Computed values

monoclinic Li₂SiO₃ (space group C2/m) | hybrid DFT (HSE06) | calculated bandgap: 9.0 eV
bcc Fe (001) (space group Im-3m), 11.3 Å thick film | RPBE | calculated bandgap: 0.0 eV [experiment: bulk Fe (Im-3m): band gap 0 eV (a metal, no gap)]
3C-SiC (space group F-43m) | WC | calculated bandgap: 1.3 eV [experiment: band gap 2.42 eV (2 K)]
tetragonal SrTiO₃ (space group P4mm), at 10 GPa | r2SCANh | calculated bandgap: 3.2 eV [experiment: SrTiO3 (perovskite): band gap 3.2 eV (n-type anode, band-gap light photon energy)]
hexagonal HgF₂ (space group P-6m2) | hybrid DFT (HSE06) | calculated bandgap: 0.0 eV
orthorhombic CrNiP (space group Pnma) | DFT (PBE) | calculated bandgap: 0.0 eV
triclinic Na₂ZrSi₂O₇ (space group P-1) | hybrid DFT (HSE06) | calculated bandgap: 6.6 eV
hexagonal YSeH (space group P-6m2), ε = +2.4% along [11-20], all other strain components zero | GW (G0W0 from PBE) | calculated bandgap: 2.3 eV